Calculated properties

[r²SCAN] Fe3Al2 (space group Fdd2): magnetic moment = 1.46 μB per atom
[r²SCAN] Rb2PbSi2O7 (space group C2/c): DOS effective mass md* of the conduction band = 0.77 m_e, conduction-band effective DOS at 300 K = 1.7e+19 per cm³, energy difference between the first and second conduction bands = 0.20 eV, effective hole mass = 2.5 m_e, effective hole mass for density of states calculations = 3.3 m_e, effective density of states in the valence band at 300 K = 1.5e+20 per cm³
[LDA] NaSrSbCl6 (space group P312): CBM effective mass = 1.07 m_e
[r²SCAN] CeB12H12 (space group P31c): DOS effective mass md* of the conduction band = 5.3 m_e, conduction-band effective DOS at 300 K = 3.1e+20 per cm³, CB1–CB2 separation within the CBM spin channel = 0.00 eV, energy separation to the opposite-spin conduction band minimum = 0.23 eV, effective hole mass = 26 m_e, effective hole mass for density of states calculations = 13 m_e
[r2SCAN+rVV10] BaCu2SnSe4 (space group I222): effective mass of holes in the b direction = 0.38 m_e, mh* (∥ c) = 0.68 m_e, hole effective mass along the a axis = 1.1 m_e
[r²SCAN] Sr2Pt2Al (space group Immm): reflectance at a wavelength of 450 nm = 44 %, reflectance at a wavelength of 550 nm = 54 %, reflectance at a wavelength of 633 nm = 54 %, reflectance at a wavelength of 650 nm = 55 %
[HSE06] CaOsO4 (space group I41/a): frequency of the lowest Γ-point optical mode (negative values denote imaginary frequencies) = -51.09 cm-1
[r2SCAN+rVV10] Cs2Pu2HfSe6 (space group C2/m): number of electrons in occupied 5p states per Cs atom = 6.0, Cs 5p-band center vs. VBM (occupied states) = -9.30 eV, number of electrons in occupied 6d states per Pu atom = 2.0, number of electrons in occupied 5f states per Pu atom = 5.3, Pu 5f-band center vs. VBM (occupied states) = -0.85 eV, number of electrons in occupied 5d states per Hf atom = 2.5
[r2SCAN+rVV10] CdGa2Te2Se2 (space group C2): bulk modulus = 37 GPa
[r²SCAN] Y6Cu11O24 (space group P-1): B/G = 2.46, speed of longitudinal sound waves = 6.38 km/s, transverse sound velocity = 3.27 km/s, Debye velocity = 3.67 km/s, T_Debye = 490 K, lower limit of lattice thermal conductivity = 1.4 W m-1 K-1
[r²SCAN] tetragonal spinel CuMn2O4: cell volume per atom = 10.2 Å³ per atom; vs experiment: CuMn2O4 (Fd-3m): volume = 10.25 Å³/atom (diffraction)
[PBEsol] ordered SbGaS2.5Se0.5 (space group C2): bulk modulus = 34 GPa